r²SCAN run on HfTaSiO6 (Imm2), same cell size and shape as HfTaTiO6 finished: density of states within about 0.2 eV of the Fermi level = 0.097 states/eV per atom
GGA-PBE run on Al4P2S3, slab cut parallel to the (11-20) plane, ~8 Å thick, indexed on the ordered crystal's axes, outermost S replaced by O finished: work function = 4.79 eV
r2SCAN+U+rVV10 run on K2LiMoCl6 (R3) finished: density = 2.63 g/cm³, energy above competing phases = 38 meV/atom
r²SCAN run on MgNiCrO4 (Imma) finished: net magnetic moment = 0.57 μB per atom
GGA-PBEsol run on Y3MgTl2 (P-3m1) finished: formation energy = -0.40 eV per atom
GGA-PBE run on SrRh (Cmcm) finished: density = 5.63 g/cm³, energy above competing phases = 9 meV/atom, cohesive energy = 3.88 eV/atom, states at Fermi level = 0.76 per eV per atom
GGA-PBE run on CdI2-type cobalt ditelluride (remark: doubtful: it includes the strain energy of another functional's geometry) finished: formation energy = -0.19 eV per atom [observed: CoTe2 (Pnnm): formation enthalpy -19.5 kcal/mol (measured at 603-723 K, corrected to 298 K with estimated heat capacity change, emf cell)]
GGA-PBEsol run on spinel zinc aluminum selenide finished: lowest optical phonon at the zone centre (negative if imaginary) = 86.01 cm⁻¹, mean lattice thermal conductivity at 300 K = 9.000 W/(m K), mean lattice thermal conductivity at 300 K with a single isotope of each element = 9.221 W/(m K)
GGA-PBEsol run on TaNbGe (P3m1) finished: density of states within about 0.2 eV of the Fermi level = 0.522 states/eV per atom, mean Fermi velocity = 4.382 10⁵ m/s, shear modulus (Hill average) = 38.46 GPa, Young's modulus (Hill average) = 107.2 GPa, elastic constant C11 = 210.9 GPa, elastic constant C12 = 127.4 GPa
r2SCAN with spin-orbit coupling run on Ba5SnSbI3 (Cm) finished: spin splitting at the valence edge in r2SCAN = 12 meV, spin splitting at the conduction edge in r2SCAN = 0.000 meV, Rashba coefficient of the conduction edge in r2SCAN = 0.04 eV Å, valley splitting of the valence edge in r2SCAN = 0.000 meV
r2SCAN+rVV10 run on Ba2ZrSe4 (I4/mmm) finished: lowest optical vibration = 31 cm⁻¹, highest vibration at Γ, with the longitudinal shift = 307 cm⁻¹
r²SCAN run on ZrPt2Zn (Fm-3m) finished: net magnetic moment = 0.00 μB per atom
r²SCAN run on Pd3Br2Cl4 (C2/m) finished: density = 4.30 g/cm³, energy above competing phases = 31 meV/atom, cohesive energy = 2.80 eV/atom
GGA-PBE run on sodium indate (I-42d) finished: volume = 16.5 Å³ per atom
GGA-PBEsol run on Y2Sc2InN5 (Cm), neutral In-on-Sc antisite (site 1 of 2), 30-atom cell, from the pure elements finished: formation energy = 4.37 eV
HSE06@PBE run on willemite-II silicon nitride (I-43d), +2% strain along [111], no Poisson relaxation finished: computed band gap = 5.42 eV [observed: unstrained Si3N4 (amorphous): band gap 5.0 eV (approximate value)]
r2SCAN+rVV10 run on RbNaCuI3 (Cmcm) finished: lowest optical vibration = 25 cm⁻¹, highest vibration at Γ, with the longitudinal shift = 190 cm⁻¹, frequency of Cu in step with its own copies = 98 cm⁻¹
r²SCAN run on SrRhIrSi2 (I-4m2) finished: formation energy = -0.98 eV per atom
r2SCAN+rVV10 run on Li2Si6O13 (P-1) finished: energy above competing phases = 39 meV/atom
GGA-PBEsol run on B3 aluminum antimonide finished: volume = 29.3 Å³ per atom [observed: volume 28.86 Å³/atom (diffraction)]
r²SCAN run on Cs2HgO2 (I4/mmm) finished: hole mass in the heaviest direction = 2.48 mₑ, density-of-states mass of the holes = 5.04 mₑ, holes' distance to the next band at their edge = 0.17 eV, holes' least distance to the next band, among the states near their edge = 0.00 eV
r²SCAN run on Mg2Hf5O12 (P-1) finished: density = 8.58 g/cm³, energy above competing phases = 42 meV/atom, cohesive energy = 7.23 eV/atom
r²SCAN run on Li2FeSi (F-43m) finished: density = 3.23 g/cm³, energy above competing phases = 146 meV/atom, cohesive energy = 3.23 eV/atom, states at Fermi level = 0.40 per eV per atom
r²SCAN run on cuprous sulfide (Cmcm) finished: shear modulus = 23 GPa, Young's modulus = 60 GPa
r2SCAN+rVV10 run on KSc2InSe4 (P63/mmc) finished: volume = 25.3 Å³ per atom
r²SCAN run on spinel CuCr2Se4 finished: volume = 19.9 Å³ per atom [observed: volume 19.72 Å³/atom (293 K, diffraction)]
GGA-PBE run on yttrium difluoride (Fm-3m) finished: net magnetic moment = 0.29 μB per atom
r²SCAN run on AuTlAs2 (C2/m) finished: volume = 27.4 Å³ per atom
GFN1-xTB (tight binding) run on LiMo3S6 (P-3m1) finished: density of states within about 0.2 eV of the Fermi level = 0.672 states/eV per atom
r²SCAN run on Cu3FeSnS5 (Cm) finished: net magnetic moment = 0.00 μB per atom
r²SCAN run on Na2Mg5Cu4 (I4/mmm) finished: highest vibration at Γ, without the longitudinal shift = 286 cm⁻¹, lowest optical vibration = 46 cm⁻¹, frequency of Na in step with its own copies = 85 cm⁻¹
r2SCAN+rVV10 run on EuB2O3F2 (Pnc2) finished: formation energy = -3.17 eV per atom